Y4InSe3 (I4/mmm), S substituting for Se (site 2 of 2), 1 in 15 by r2SCAN meta-GGA → substitution energy -0.3 eV
Pb2FeOsO6 (R3), wavelength: 193 by HSE06 hybrid DFT → refractive index at 193 nm on HSE06's bands 2.42, birefringence at 193 nm on HSE06's bands 0.019
Ni2AuZn3 (P4/mmm) by MACE-MPA-0 (machine-learned potential) (remark: doubtful: it relaxed to a cell whose proportions differ from the given one's by over 8%) → lowest optical phonon at the zone centre (negative if imaginary) 55.60 cm⁻¹
Sc3Ag4Si4 (Immm) by r2SCAN meta-GGA → plasma frequency 3.54 eV, rms Fermi velocity 4.67 ×10⁵ m/s, resistivity times mean free path 20.1 ×10⁻¹⁶ Ω m², lowest plasma frequency 2.85 eV, highest plasma frequency 4.39 eV, resistivity times mean free path along best axis 12.0 ×10⁻¹⁶ Ω m²
ZrOs (Pm-3m) by PBEsol with spin–orbit coupling → plasma energy 4.9 eV, root mean square Fermi speed 0.86 ×10⁶ m/s, coupling weighted logarithmic mean phonon energy 20 meV, coupling weighted root mean square phonon energy 22 meV, lambda times mean square phonon energy 59 meV², phonon energy below which half of lambda lies 20 meV
Rb2Na4Co2O5 (P4_2/mnm) by r2SCAN+U → shear modulus 11.1 GPa, Young's modulus 30.9 GPa, Poisson ratio 0.39, density 3.64 g/cm³, hydrostatic bulk modulus 46.8 GPa, universal anisotropy index 8.3
ZrBi (Cmcm) by r2SCAN, for the best-conducting or the mean polarisation (remark: above a zero of ε1 at 0.31 eV that is too damped to count) → energy of the lowest plasmon for the best-conducting or the mean polarisation 16.66 eV
Y3Zn2Ga9 (Immm) by r2SCAN meta-GGA (remark: metallic, and in good metals electrons carry most of the heat) → bulk over shear modulus 1.75, longitudinal sound speed 4.66 km/s, transverse sound speed 2.65 km/s, mean sound speed 2.95 km/s, Debye temperature 333 K, minimum lattice thermal conductivity 0.80 W/(m K)
YPd6P4 (P-6m2) by r2SCAN meta-GGA → field gradient Vzz (Y) -3.75 ×10²¹ V/m², field gradient's asymmetry (Y) 0.00
Nb2Co3Cu (010) surface (Ama2), film 12.3 angstroms in thickness by HSE06 hybrid DFT → density of states within about 0.2 eV of the Fermi level 0.442 states/eV per atom, spin polarisation near the Fermi level 7.23 %, largest spin moment on one atom 2.163 μB
FeRuSi2 (P4/mmm) by r2SCAN meta-GGA → resistivity times mean free path along worst axis 21.4 ×10⁻¹⁶ Ω m²
SrCu2B2O6 (I4/mcm), neutral O interstitial, 44-atom cell, from the pure elements by r2SCAN+D3(BJ)-ATM (remark: not the ground state; doubtful: it includes the strain energy of another functional's geometry) → formation energy 0.8 eV
La2MnScS6 (P2_1/c) by r2SCAN meta-GGA → mean Bader charge (La) 1.96 e, mean Bader charge (Mn) 1.36 e, mean Bader charge (Sc) 1.85 e, mean Bader charge (S) -1.19 e
Pd5Pt (P4/mmm) by PET-OMAD-S (machine-learned potential) (remark: without LO-TO splitting) → highest zone-center phonon 226 cm-1
C8H4Cu3N7 (C2/c) by r2SCAN+rVV10 → bulk over shear modulus 2.62, longitudinal sound speed 5.48 km/s, transverse sound speed 2.76 km/s, mean sound speed 3.09 km/s, Debye temperature 416 K, minimum lattice thermal conductivity 1.2 W/(m K)
V5Si3 on AlSb(110) by r2SCAN with HSE06 band edges (remark: this method failed its lab check) → electron barrier 0.69 eV, hole barrier 0.88 eV
Sr6ScCr(BO3)6 (R-3), at 600 K by r2SCAN+U → median free path (heat carriers) 11 nm, median speed (heat carriers) 3.2 km/s, median lifetime (heat carriers) 3.3 ps
C12H20CuN12Na2O18 (P-1) by r2SCAN+rVV10 → elastic constant (C24) 21.0 GPa, elastic constant (C25) 4.3 GPa, elastic constant (C26) -4.8 GPa, elastic constant (C34) -3.3 GPa, elastic constant (C35) 20.2 GPa, elastic constant (C36) -11.0 GPa
tetragonal perovskite strontium zirconate by rigid-ion Morse (force field) → volume 14 Å³/atom [experiment: SrZrO3 (Pnma): volume 13.79 Å³/atom (diffraction)]
YScAlN3 (P3m1), +1.6% strain applied along the [1-100] axis by r2SCAN meta-GGA → lowest optical phonon at the zone centre (negative if imaginary) 139.6 cm⁻¹, mean lattice thermal conductivity at 300 K 5.296 W/(m K), lattice thermal conductivity across the c axis at 300 K 5.401 W/(m K), lattice thermal conductivity along the c axis at 300 K 5.087 W/(m K), mean lattice thermal conductivity at 300 K with a single isotope of each element 5.297 W/(m K)
Zn3Co2Fe12O24 (Imm2) by r2SCAN+U → energy above hull 80 meV/atom, density 5.04 g/cm³
HP1-silicon disulfide, +0.8% strain applied along the [010] axis by r2SCAN+D3(BJ) → lowest optical phonon at the zone centre (negative if imaginary) 83.47 cm⁻¹
AuSnTe (Pca2_1) by optB86b-vdW → density 9.36 g/cm³, energy above competing phases 18 meV/atom, states at Fermi level 0.48 per eV per atom
chalcopyrite beryllium silicon nitride (I-42d), nitrogen vacancy by r2SCAN with HSE06 band edges → emission width at 300 K (electron capture at charge +2) 0.75 eV
Zr3GeO8(001) with a zirconium dihydride (112) overlayer by r2SCAN+rVV10 → shortest distance across 1.94 Å, interface dipole -1.33 eV
HfZrTiNi3PdAs4 (Pm) by r2SCAN meta-GGA → states at Fermi level with spin-orbit coupling 0.19 per eV per atom
Fe2Sb3 (R-3c) by r2SCAN meta-GGA (remark: doubtful) → volume 21 Å³/atom
Na2LiWO3Br3 (R3) by DFT (PBEsol) → calculated band gap 2.7 eV
TlSrAlF6 (Imma) by r2SCAN meta-GGA → energy above hull 30 meV/atom, cohesive energy 4.97 eV/atom, density 5.07 g/cm³, formation energy with spin-orbit coupling -3.536 eV/atom
SrNbNO2 (Ima2) by r2SCAN meta-GGA → formation energy -2.6 eV/atom
ordered CdSe0.5S0.5 (P3m1) by r2SCAN+rVV10 → density 5.23 g/cm³, energy above competing phases 7 meV/atom, cohesive energy 2.86 eV/atom
Ni4Sn (Imma) by r2SCAN meta-GGA → calculated band gap with spin-orbit coupling 0.00 eV